PBE+D3 gives dicobalt boride (Co₂B) (space group I4/mcm, #140) a spin moment per Co atom of 1.00 μB. Experimentally, Co2B (I4/mcm) has an ordered moment of 0.76 μB (tetragonal I4/mcm, for Co, magnetization).
PBE0 predicts that cobalt orthosilicate (Co₂SiO₄) (space group Pnma, #62) has a spin moment per Co atom of 2.63 μB. In experiments on it, the ordered moment is 3.3 μB (olivine, for Co, neutron diffraction).